DFT results

K2MoH7 (C2/c) was studied in DFT-HSE06, where its maximum absolute site-projected moment within Mo spheres equals 0.48 Bohr magnetons.

Tl2WF6 (P21/c, #14) was studied in DFT-HSE06, where its maximum absolute site-projected moment within W spheres equals 0.92 Bohr magnetons.

Within DFT-HSE06, Ba2SrReO6 (R-3, #148) is found to have a maximum absolute site-projected moment within Re spheres of 0.45 Bohr magnetons.

Rb3CuBr5 (Ibam) was studied in DFT-HSE06, where its maximum absolute site-projected moment within Cu spheres equals 0.62 Bohr magnetons.

As measured, FePO4 (Pnma) has an ordered moment of 4.15 μB (for Fe, at 2 K, by neutron diffraction, on a powder). Within DFT-HSE06, FePO4 (Pc, #7) is found to have a maximum absolute site-projected moment within Fe spheres of 3.89 Bohr magnetons and a maximum absolute site-projected moment within O spheres of 0.11 Bohr magnetons.

Within DFT-HSE06, Ni2PdF6 (P-31m, #162) is found to have a maximum absolute site-projected moment within Ni spheres of 1.75 Bohr magnetons and a maximum absolute site-projected moment within Pd spheres of 1.48 Bohr magnetons.

Within DFT-HSE06, Ba4Cu3SnO9 (Pm-3n, #223) is found to have a maximum absolute site-projected moment within Cu spheres of 0.66 Bohr magnetons.

Li4NiWO6 (C2, #5) was studied in DFT-HSE06, where its maximum absolute site-projected moment within Ni spheres equals 1.69 Bohr magnetons.